Simulation summary

Crystal  Space group  Case  Functional  Remark  Result  expt.
Ti4CN3  R-3m, #166  -  Meep, on r²SCAN  -  wire-grid extinction ratio at 248 nm 42.8 dB; wire-grid transmittance at 248 nm 42 %  -
Tm2SrS4  Pnma, #62  -  HSE  4f levels left out  computed least direct gap 2.73 eV; computed band gap with spin-orbit coupling 2.71 eV  -
AlZnSr  P-6m2, #187  -  r²SCAN  -  width of hyperbolic range 0.00 eV; mean interband ε2 from 800 to 2500 nm 27  -
amorphous Ti38Zr30Nb19Si13 oxide  -  -  r²SCAN+rVV10  a learned potential made the glass; this method failed its lab check; its conductivities tend to be low  Allen-Feldman thermal conductivity (100 K) 0.453 W/(m K); Allen-Feldman thermal conductivity (150 K) 0.642 W/(m K); Allen-Feldman thermal conductivity (200 K) 0.780 W/(m K); Allen-Feldman thermal conductivity (250 K) 0.881 W/(m K); Allen-Feldman thermal conductivity (400 K) 1.05 W/(m K); Allen-Feldman thermal conductivity (500 K) 1.10 W/(m K)  -
YLaSeS  R3m, #160  -  GGA-PBEsol  -  volume 23.7 Å³ per atom  -
NpScHgO6  P312, #149  -  r²SCAN shifted to the HSE06 gap  -  refractive index at 589 nm (across c) 2.45; refractive index at 589 nm (along c) 2.24  -
Dy2O3  P-3m1  on the lattice of Pm2O3  r²SCAN  -  magnetic moment 2.00 μB per atom  -
SrRb3IO6  R-3c, #167  -  r²SCAN  -  density 4.48 g/cm³; energy above competing phases -17 meV/atom; cohesive energy 3.62 eV/atom  -
Os (osmium)  P6_3/mmc, #194  -  r²SCAN  -  resistivity rise at 300 K 0.37 % per K; resistivity at 77 K 0.96 μΩ cm; resistivity of 8nm wire along best of three axes at 300 K 8.6 μΩ cm; current weighted mean free path at 300 K 8.3 nm; Drude lifetime at 300 K 9.1 fs; electronic thermal conductivity by Wiedemann Franz at 300 K 100 W/(m K)  -
LiAlSe2  Pna21  -  DD-r²SCANH with spin-orbit coupling  -  computed band gap 4.96 eV  band gap = 3.6 eV (powder, optical band gap)
NiRhRuTa  Pmmm, #47  Fe_{Ru}, 1 in 8  GGA-PBEsol  -  density of states within about 0.4 eV of the Fermi level 0.810 states/eV per atom; spin polarisation near the Fermi level -3.71 %; net spin moment of the cell 3.227 μB; largest spin moment on one atom 2.118 μB  -
FeRb3O3  C2/m, #12  Co_{Fe}, 1 in 6  HSE  -  computed widest gap near the Fermi level 3.349 eV; computed gap between filled and empty levels 3.349 eV; net spin moment of the cell 1 μB; largest spin moment on one atom 3.876 μB  -
Co6B  P4/nbm  -  r²SCAN  -  largest atomic moment 2.01 μB; magnetisation 1.69 T; size of the spin polarisation at Fermi level 53 %; lead of parallel spins over the best other order 10 meV per magnetic atom  -
Al8Y3Ca  R3m, #160  -1% biaxial strain in the (0001) plane  GGA-PBEsol  -  volume 19.7 Å³ per atom  -
LaCuFeO6  P1, #1  -  r²SCAN+U  -  highest phonon frequency 1188 cm-1; highest longitudinal phonon frequency at gamma 1186 cm-1; mean phonon frequency 337 cm-1; Debye temperature of the mean phonon frequency 646 K; widest phonon gap 487 cm-1; zero point energy 62.6 meV/atom  -
RhZr2Hf  Cmcm, #63  -  r²SCAN  -  electrons per atom (filled shells, Hf 5d) 2.8; band centre from the Fermi level (filled shells, Hf 5d) -1.76 eV; electrons per atom (filled shells, Zr 4d) 3.1; band centre from the Fermi level (filled shells, Zr 4d) -1.64 eV; electrons per atom (filled shells, Rh 4d) 8.3; band centre from the Fermi level (filled shells, Rh 4d) -3.22 eV  -
In3Y2Ca2  R-3m, #166  -  r²SCAN  -  volume 30.4 Å³ per atom  -
NaAgCO3  C2/c  -  r²SCAN shifted to the HSE06 gap  -  refractive index at long wavelengths 1.85; electronic permittivity 3.44; refractive index at 589 nm 1.91; birefringence at long wavelengths 0.070; birefringence at 589 nm 0.065; Abbe number 21  -
PdBaSe3  P6_3/mmc, #194  -  GGA-PBEsol  -  formation energy -0.93 eV per atom  -
Ta4Sr3O13  P2_1, #4  -  r²SCAN+rVV10  -  volume 13.5 Å³ per atom  -
RbMoO3(IO3)  Pna21  Pr on Rb's site, in equilibrium with the phases into which the crystal would decompose  r²SCAN with HSE06 band edges  further charges may be stable  formation energy with Fermi level in mid gap 2.32 eV  -
PuMnI6  P-31m, #162  -  r²SCAN+U+rVV10  -  magnetic moment 0.00 μB per atom  -
PuGa2MnO8  Cmmm, #65  -  r²SCAN  -  sizes of spin moments (with spin-orbit coupling, Mn) 2.46 μB; sizes of spin moments (with spin-orbit coupling, Pu) 2.01 μB; net spin moment (with spin-orbit coupling) 4.90 μB per formula unit  -
Pd4Sr3Si2  C2/m, #12  -  r²SCAN  -  states at the Fermi level 0.49 per eV per atom  -